Simulation summary

Compound & Symmetry & Functional & Static dielectric constant κ & experimental value \\
\hline
NaBC & P63/mmc & r2SCAN+D3(BJ)-ATM & 11 & - \\
B4 MgSe & - & r2SCAN+rVV10 & 7 & - \\
Ca2Sb2O7 & Fd-3m & hybrid DFT (HSE06) & 12 & - \\
ZnWO4 & P2/c & DFT (r2SCAN) & 18 & static permittivity = 15 (microwave permittivity) \\